First-principles data

r²SCAN run on Ga3 Ir2 Y1 in Cmcm finished: energy above hull = 62 meV/atom, cohesive energy = 5.20 eV/atom, states at Fermi level = 0.33 per eV per atom, unenhanced Sommerfeld coefficient = 4.74 mJ/(mol K²), density = 10.93 g/cm³, formation energy with spin-orbit coupling = -0.703 eV/atom
r²SCAN run on Sb-doped Au9In4 (Sb on 3/16 In sites) (remark: it fails the test of stability) finished: volume change on forming from the elements = -1.84 %, heat of formation = -0.1107 eV/atom, energy above competing phases = 0.0364 eV/atom
r²SCAN run on Pd9 Sb1 Sn2 in P4/mmm finished: energy above hull = 17 meV/atom, cohesive energy = 4.29 eV/atom, states at Fermi level = 0.30 per eV per atom, unenhanced Sommerfeld coefficient = 8.4 mJ/(mol K²), density = 11.33 g/cm³, formation energy with spin-orbit coupling = -0.452 eV/atom
r²SCAN run on Ru2PtGa4 in I4/mmm finished: energy above hull = 93 meV/atom, cohesive energy = 4.64 eV/atom, states at Fermi level = 0.43 per eV per atom, unenhanced Sommerfeld coefficient = 7.07 mJ/(mol K²), density = 10.55 g/cm³, formation energy with spin-orbit coupling = -0.399 eV/atom
r²SCAN run on TiO2-II in Pbcn finished: vibrational entropy (50 K) = 1.2 J/(mol K), vibrational entropy (100 K) = 7.5 J/(mol K), vibrational entropy (200 K) = 27.6 J/(mol K), vibrational entropy (298 K) = 47.1 J/(mol K), vibrational entropy (600 K) = 91.2 J/(mol K), vibrational entropy (1000 K) = 127.2 J/(mol K); vs experiment: standard entropy = 47.49 J/(mol K) (298.15 K, relaxation calorimetry)
r²SCAN run on Eu2 O7 Si2 Zn1 in P-421m finished: energy above hull = 0.0 meV/atom, cohesive energy = 5.89 eV/atom, states at Fermi level = 0.05 per eV per atom, unenhanced Sommerfeld coefficient = 1.4 mJ/(mol K²), density = 5.42 g/cm³
PBEsol+DMFT run on Ni3B2 in C2/m finished: electronic heat capacity coefficient γ = 4.465 mJ/(mol K²)
r²SCAN run on In1 Pt1 Sr1 in Pnma finished: isochoric heat capacity (50 K) = 40.2 J/(mol K), isochoric heat capacity (100 K) = 62.7 J/(mol K), isochoric heat capacity (200 K) = 71.4 J/(mol K), isochoric heat capacity (298 K) = 73.2 J/(mol K), isochoric heat capacity (600 K) = 74.4 J/(mol K), isochoric heat capacity (1000 K) = 74.7 J/(mol K)
r2SCAN+U run on Ni2 O6 Sr1 Te1 in R3 finished: vibrational entropy (50 K) = 12 J/(mol K), vibrational entropy (100 K) = 48 J/(mol K), vibrational entropy (200 K) = 129 J/(mol K), vibrational entropy (298 K) = 199 J/(mol K), vibrational entropy (600 K) = 350 J/(mol K), vibrational entropy (1000 K) = 471 J/(mol K)
r²SCAN run on B3 Ta1 W1 in Cmcm finished: energy above hull = 30 meV/atom, cohesive energy = 7.47 eV/atom, states at Fermi level = 0.27 per eV per atom, unenhanced Sommerfeld coefficient = 3.15 mJ/(mol K²), density = 13.73 g/cm³, formation energy with spin-orbit coupling = -0.557 eV/atom
PBEsol+DMFT run on Co4Cu in I4/m finished: electronic heat capacity coefficient γ = 90.60 mJ/(mol K²)
r²SCAN run on Na1 O3 Sb1 in Fd-3m finished: vibrational entropy (50 K) = 5.5 J/(mol K), vibrational entropy (100 K) = 25.5 J/(mol K), vibrational entropy (200 K) = 67.5 J/(mol K), vibrational entropy (298 K) = 102.5 J/(mol K), vibrational entropy (600 K) = 177.5 J/(mol K), vibrational entropy (1000 K) = 238.0 J/(mol K)
PBEsol+DMFT run on LiMnN in Pmn21 finished: electronic heat capacity coefficient γ = 20.091 mJ/(mol K²)
r²SCAN run on Hf1 La1 Pt2 Sc1 in I-4m2 finished: energy above hull = 52 meV/atom, cohesive energy = 6.19 eV/atom, states at Fermi level = 0.79 per eV per atom, unenhanced Sommerfeld coefficient = 9.30 mJ/(mol K²), density = 10.91 g/cm³, formation energy with spin-orbit coupling = -1.057 eV/atom
PBEsol run on Cd1 Hg1 Te2 in I-42d finished: lowest optical phonon at the zone centre (negative if imaginary) = 24.36 cm⁻¹, mean Grüneisen parameter at 300 K = 0.509, heat capacity at constant pressure at 300 K = 97.92 J/(mol K), entropy at 298.15 K = 202.08 J/(mol K)
PBEsol+DMFT run on Ge1 Si1 Ta2 Ti2 in P4mm, +2.25% shear strain between [110] and [001] finished: electronic heat capacity coefficient γ = 9.270 mJ/(mol K²)